DFT results

Pd₅Bi₂ (C2/m)
functional: r2SCAN
energy above the convex hull: 0.0 meV atom⁻¹
cohesive energy of the solid: 3.84 eV atom⁻¹
total DOS at the Fermi energy: 0.40 per eV per atom
bare electronic specific heat coefficient γ: 6.51 mJ/(mol K²)
density ρ: 12.48 g/cm^3
formation energy E_f calculated with spin–orbit coupling (SOC): -0.196 eV atom⁻¹

MnPd₅Ga (P4/mmm)
functional: r2SCAN
energy above the convex hull: 67 meV atom⁻¹
cohesive energy of the solid: 4.22 eV atom⁻¹
total DOS at the Fermi energy: 0.44 per eV per atom
bare electronic specific heat coefficient γ: 7.28 mJ/(mol K²)
density ρ: 10.02 g/cm^3

Hg₃BeS₄ (Pmn2₁)
functional: PET-MAD, harmonic, on a structure that the potential relaxed and DFT didn't
edge ratio ν_high/ν_low of the lowest-lying vibrational band gap predicted by an ML potential (1 for a gapless spectrum): 1.49
vibrational zero-point energy calculated with a machine learning force field: 38.0 meV atom⁻¹
harmonic lattice entropy at 298 K from ML force field phonons: 295.2 J/(mol K)

Pd₁₂CuGa₃ (P4/mmm)
functional: r2SCAN
energy above the convex hull: 61 meV atom⁻¹
cohesive energy of the solid: 4.20 eV atom⁻¹
total DOS at the Fermi energy: 0.82 per eV per atom
bare electronic specific heat coefficient γ: 30.9 mJ/(mol K²)
density ρ: 11.07 g/cm^3

HfTi₂Ni₂Pd₂As₄ (Pm)
functional: r2SCAN
energy above the convex hull: 46 meV atom⁻¹
cohesive energy of the solid: 4.81 eV atom⁻¹
total DOS at the Fermi energy: 0.12 per eV per atom
bare electronic specific heat coefficient γ: 3.2 mJ/(mol K²)
density ρ: 8.49 g/cm^3
formation energy E_f calculated with spin–orbit coupling (SOC): -0.745 eV atom⁻¹

molybdenum(III) oxide (Mo2O3) (R3̄c), +2% uniaxial strain along [11-20]
functional: PBEsol+DMFT
Sommerfeld coefficient: 1.195 mJ/(mol K²)

melt-quenched amorphous Fe₈₆P₁₄
functional: r2SCAN
remark: a learned potential made the glass; some cells are partly ordered
phonon contribution to the entropy at 300 K: 3.49 k_B per atom
zero point energy EZP: 38.8 meV atom⁻¹

Au14GaSb (Amm2)
functional: r2SCAN
energy above the convex hull: 63 meV atom⁻¹
cohesive energy of the solid: 3.30 eV atom⁻¹
total DOS at the Fermi energy: 0.29 per eV per atom
bare electronic specific heat coefficient γ: 11.0 mJ/(mol K²)
density ρ: 16.8 g/cm^3
formation energy E_f calculated with spin–orbit coupling (SOC): 0.032 eV atom⁻¹

SrLa₂YFe (P4/mmm)
functional: r2SCAN
energy above the convex hull: 188 meV atom⁻¹
cohesive energy of the solid: 3.51 eV atom⁻¹
total DOS at the Fermi energy: 0.75 per eV per atom
bare electronic specific heat coefficient γ: 8.80 mJ/(mol K²)
density ρ: 4.78 g/cm^3

Pd7Cu (Fm-3m)
functional: r2SCAN
molar heat capacity at constant volume at 50 K: 64.8 J/(mol K)
molar heat capacity at constant volume at 100 K: 140.0 J/(mol K)
molar heat capacity at constant volume at 200 K: 181.6 J/(mol K)
molar heat capacity at constant volume at 298 K: 191.2 J/(mol K)
molar heat capacity at constant volume at 600 K: 197.6 J/(mol K)
molar heat capacity at constant volume at 1000 K: 198.4 J/(mol K)

BaAg₆Zn₂ (P4/mmm)
functional: r2SCAN
energy above the convex hull: 60 meV atom⁻¹
cohesive energy of the solid: 2.56 eV atom⁻¹
total DOS at the Fermi energy: 0.41 per eV per atom
bare electronic specific heat coefficient γ: 8.64 mJ/(mol K²)
density ρ: 8.16 g/cm^3

TaMoVCrC2 (P4mm)
functional: PBEsol+DMFT
Sommerfeld coefficient: 8.880 mJ/(mol K²)

Sr₂Cu₇O₉ (P4₂/mmc), element: Sr
functional: HSE06, harmonic
high-to-low edge ratio of the lowest-lying vibrational band gap with the HSE06 hybrid functional (1 for a gapless spectrum): 1
vibrational zero-point energy (ZPE) with the HSE06 hybrid functional: 58.2 meV atom⁻¹
vibrational entropy at 298 K (HSE06): 373 J/(mol K)
average vibrational frequency of Sr (HSE06): 175 cm^-1
⟨F⟩_Sr (HSE06): 181 N/m
1D u_rms (Sr, 0 K, HSE06): 0.0356 Å

Fe3(PO4)2(OH)2 (P21/c)
functional: r²SCAN+U
50 K vibrational entropy: 14 J/(mol K)
100 K vibrational entropy: 58 J/(mol K)
200 K vibrational entropy: 163 J/(mol K)
298 K vibrational entropy: 258 J/(mol K)
600 K vibrational entropy: 476 J/(mol K)
1000 K vibrational entropy: 666 J/(mol K)

Ce₂OSe₂ (Ibam)
functional: r2SCAN
energy above the convex hull: 10 meV atom⁻¹
cohesive energy of the solid: 5.95 eV atom⁻¹
total DOS at the Fermi energy: 0.11 per eV per atom
bare electronic specific heat coefficient γ: 1.30 mJ/(mol K²)
density ρ: 6.37 g/cm^3

PdAg₂Au (I4/mmm)
functional: r2SCAN
energy above the convex hull: 0.0 meV atom⁻¹
cohesive energy of the solid: 3.43 eV atom⁻¹
total DOS at the Fermi energy: 0.28 per eV per atom
bare electronic specific heat coefficient γ: 2.68 mJ/(mol K²)
density ρ: 12.94 g/cm^3
formation energy E_f calculated with spin–orbit coupling (SOC): -0.115 eV atom⁻¹

Ba₆SbTe₂Br₃ (C2/m)
functional: r²SCAN+rVV10
energy above the convex hull: 10 meV atom⁻¹
cohesive energy of the solid: 4.08 eV atom⁻¹
total DOS at the Fermi energy: 0.36 per eV per atom
bare electronic specific heat coefficient γ: 10.3 mJ/(mol K²)
density ρ: 5.03 g/cm^3
formation energy E_f calculated with spin–orbit coupling (SOC): -1.944 eV atom⁻¹

MgPt₄Ni₄ (I4/mmm)
functional: PBEsol+DMFT
Sommerfeld coefficient: 50.580 mJ/(mol K²)

EuGe2-type calcium disilicide (CaSi2)
functional: PET-OMAD-S (machine-learned potential)
average linear CTE at 300 K: 12.42 ppm/°C
thermodynamic Grüneisen parameter γth at 300 K: 1.069
constant-pressure heat capacity (Cp) at 300 K: 67.38 J/(mol K)
entropy at 298.15 K: 84.27 J/(mol K)

La₄Ir₂Au₅ (P2/m)
functional: r2SCAN
energy above the convex hull: 57 meV atom⁻¹
cohesive energy of the solid: 5.09 eV atom⁻¹
total DOS at the Fermi energy: 0.47 per eV per atom
bare electronic specific heat coefficient γ: 12.3 mJ/(mol K²)
density ρ: 11.86 g/cm^3
formation energy E_f calculated with spin–orbit coupling (SOC): -0.804 eV atom⁻¹

GdTcSi (P4/nmm)
functional: r2SCAN
energy above the convex hull: 39 meV atom⁻¹
cohesive energy of the solid: 5.59 eV atom⁻¹
total DOS at the Fermi energy: 0.51 per eV per atom
bare electronic specific heat coefficient γ: 3.63 mJ/(mol K²)
density ρ: 7.77 g/cm^3

V₂Co₃Ga₂ (R3̄m)
functional: r2SCAN
energy above the convex hull: 128 meV atom⁻¹
cohesive energy of the solid: 4.36 eV atom⁻¹
total DOS at the Fermi energy: 0.37 per eV per atom
bare electronic specific heat coefficient γ: 6.09 mJ/(mol K²)
density ρ: 7.76 g/cm^3

neodymium gallate (NdGaO3) (Pnma)
functional: harmonic phonons in HSE06 (as a correction to r²SCAN's)
vibrational entropy at 298 K (HSE06): 102.0 J/(mol K)
CV (298 K, harmonic, HSE06): 99.0 J/(mol K)
high-to-low edge ratio of the lowest-lying vibrational band gap with the HSE06 hybrid functional (1 for a gapless spectrum): 1.06
highest Γ-point phonon frequency without LO-TO splitting (HSE06): 698 cm^-1
frequency of the most unstable phonon mode in HSE06 (negative, or 0 if all modes are stable): 0 cm^-1
minimum Γ-point optical mode frequency with the HSE06 hybrid functional (imaginary modes negative): 94 cm^-1
experiment: heat capacity 423 J/(mol K) for Nd4Ga4O12 (295 K, quoted experimental value)

Nb₁₀Si₇ (P3̄1m)
functional: r2SCAN
energy above the convex hull: 47 meV atom⁻¹
cohesive energy of the solid: 6.37 eV atom⁻¹
total DOS at the Fermi energy: 0.55 per eV per atom
bare electronic specific heat coefficient γ: 22.1 mJ/(mol K²)
density ρ: 6.88 g/cm^3

Li₂ZnGa (F4̄3m)
functional: r2SCAN
energy above the convex hull: 0.0 meV atom⁻¹
cohesive energy of the solid: 2.20 eV atom⁻¹
total DOS at the Fermi energy: 0.22 per eV per atom
bare electronic specific heat coefficient γ: 2.12 mJ/(mol K²)
density ρ: 4.35 g/cm^3

CoNiSi₂ (Pmm2), 3 + 3 superlattice
functional: PBEsol+DMFT
Sommerfeld coefficient: 9.328 mJ/(mol K²)

IrNi3 (Imm2)
functional: PBEsol+DMFT
Sommerfeld coefficient: 35.992 mJ/(mol K²)

α-titanium silicon carbide (Ti3SiC2)
functional: r²SCAN, quasi-harmonic to first order, at constant pressure, with the electrons' part, if any
Cp(300 K) from r2SCAN: 113.4 J/(mol K)
experiment: heat capacity 110 J/(mol K) (polycrystal, 295 K)

LuRuZn₄ (F4̄3m)
functional: PBEsol+DMFT
Sommerfeld coefficient: 12.612 mJ/(mol K²)

Nb2Se3 (C2/m)
functional: r2SCAN
energy above the convex hull: 38 meV atom⁻¹
cohesive energy of the solid: 5.09 eV atom⁻¹
total DOS at the Fermi energy: 0.37 per eV per atom
bare electronic specific heat coefficient γ: 4.35 mJ/(mol K²)
density ρ: 6.76 g/cm^3
experiment: Nb2Se3 (Mo2S3 type, P21/m): density 7.012 g/cm³ (X-ray density, X-ray diffraction); Nb2Se3 (P21/m): Sommerfeld coefficient 9.95 mJ/(mol K²) (by relaxation calorimetry, on a flux-grown single crystal)

WNi₂ (P6/mmm)
functional: PET-OMAD-S (machine-learned potential)
entropy at 298.15 K: 91.65 J/(mol K)

IrGe (Pnma), element: Ge
functional: PBEsol, harmonic
ratio of upper to lower edge frequency of the lowest phonon band gap (PBEsol, 1 if no gap): 1
E_ZPE from PBEsol phonons: 29.1 meV atom⁻¹
vibrational contribution to the entropy at T = 298 K from DFT-PBEsol: 71.6 J/(mol K)
PBEsol germanium phonon band center: 196 cm^-1
PBEsol average force constant of germanium: 178 N/m
Ge RMS thermal displacement per Cartesian direction at 0 K from PBEsol: 0.038 Å